C49 titanium disilicide (Cmcm); r2SCAN with the coupling to phonons; Sommerfeld constant from r2SCAN with any spin-orbit coupling correction included: 2.15 mJ/(mol K²); vs expt.: TiSi2 (Fddd): Sommerfeld coefficient = 3.36 mJ/(mol K²) (from 1.6 to 22 K, from the heat capacity, on a single crystal)
Ba3O6Se (R-3); r²SCAN; C_V at 50 K: 62 J/(mol K); C_V at 100 K: 110 J/(mol K); C_V at 200 K: 169 J/(mol K); C_V at 298 K: 202 J/(mol K); C_V at 600 K: 235 J/(mol K); C_V at 1000 K: 244 J/(mol K)
CuGa3Pd2Zn3 (P-62m); r²SCAN; hull distance: 91 meV per atom; E_coh: 3.04 eV per atom; DOS at the Fermi level: 0.23 per eV per atom; unrenormalized Sommerfeld coefficient γ_0: 4.77 mJ/(mol K²); D_calc: 8.72 g cm⁻³
Al2Fe3Ga (P4/mmm); PBEsol+DMFT; γ_el: 34.920 mJ/(mol K²)
CuInSeTe2Zr (Cmcm); r2SCAN+rVV10; hull distance: 61 meV per atom; E_coh: 4.15 eV per atom; DOS at the Fermi level: 0.009 per eV per atom; unrenormalized Sommerfeld coefficient γ_0: 0.12 mJ/(mol K²); D_calc: 6.63 g cm⁻³; heat of formation with spin-orbit effects included: -0.735 eV per atom
Cd6Ni (R-3); PBEsol+DMFT; γ_el: 5.964 mJ/(mol K²)
Al2GeO5 (Cmcm); r²SCAN; entropy of lattice vibrations at 50 K: 3.2 J/(mol K); entropy of lattice vibrations at 100 K: 16.8 J/(mol K); entropy of lattice vibrations at 200 K: 60.8 J/(mol K); entropy of lattice vibrations at 298 K: 106.4 J/(mol K); entropy of lattice vibrations at 600 K: 216.8 J/(mol K); entropy of lattice vibrations at 1000 K: 311.2 J/(mol K)
CuGa2Ir4Sc (P4/mmm); r²SCAN; hull distance: 25 meV per atom; E_coh: 5.81 eV per atom; DOS at the Fermi level: 0.30 per eV per atom; unrenormalized Sommerfeld coefficient γ_0: 5.68 mJ/(mol K²); D_calc: 14.95 g cm⁻³; heat of formation with spin-orbit effects included: -0.520 eV per atom